First-principles data

1. BaLaPd2P2 in P-3m1, -1.2% biaxial strain in the (0001) plane: SevenNet-l3i5 (machine-learned potential) volume per atom 22.8 Å³/atom
2. triclinic LiLa3Mg2Ag3As6 in P1, No. 1: DFT-r2SCAN volume per atom 23.6 Å³/atom
3. orthorhombic CaMoO3 in Pnma, No. 62: DFT-r2SCAN volume per atom 11.8 Å³/atom [experiment: volume = 11.84 Å³/atom (diffraction)]
4. double perovskite Sr2CaTeO6: DFT-PBEsol volume per atom 13.8 Å³/atom [experiment: volume = 13.91 Å³/atom (diffraction)]
5. orthorhombic ZrTaN3 in Ibca, No. 73: DFT-r2SCAN volume per atom 12.3 Å³/atom
6. tetragonal FePdPt in P4mm, No. 99: DFT-r2SCAN volume per atom 14.3 Å³/atom
7. NaMgB13C in Ima2: r2SCAN+rVV10 volume per atom 7.8 Å³/atom
8. monoclinic AgCrHfS4 in P2/m, No. 10: DFT-r2SCAN volume per atom 20.4 Å³/atom